When CaGa2TiO6 (R3) is calculated with MACE-MPA-0 (machine-learned potential), the average volume per atom is 11.1 Å³ per atom.
In the lab, CrO2 (P42/mnm) shows a volume of 9.50 Å³/atom (diffraction). When CrO2 (Pnma) is calculated with r2SCAN+U, the average volume per atom is 10.4 Å³ per atom.
We ran PET-OMat-S (machine-learned potential) on Ti2FeIn (P-1) and found that its average volume per atom is 16.8 Å³ per atom.
We ran PBEsol on MnZn2WO6 (P1) (spins parallel) and found that its average volume per atom is 10.8 Å³ per atom.
Experiment gives unstrained PtF4 (Fdd2) a volume of 12.71 Å³/atom (293 K, diffraction). We ran PET-OMAD-S (machine-learned potential) on PtF4 (I4_1md) (+1.5% uniaxial strain along [110]) and found that its average volume per atom is 13.0 Å³ per atom.
We ran PET-OMat-S (machine-learned potential) on pyrite-type SiN2 (-1.2% uniaxial strain along [001]) and found that its average volume per atom is 7.4 Å³ per atom.
As measured, ZnTe (F-43m) at ambient pressure has a volume of 28.22 Å³/atom (diffraction). We ran HSE06 on ZnTe (P6_422) (at 8 GPa) and found that its average volume per atom is 23.2 Å³ per atom.
We ran r2SCAN on Hf3Zr9O4 (R32) and found that its average volume per atom is 17.8 Å³ per atom.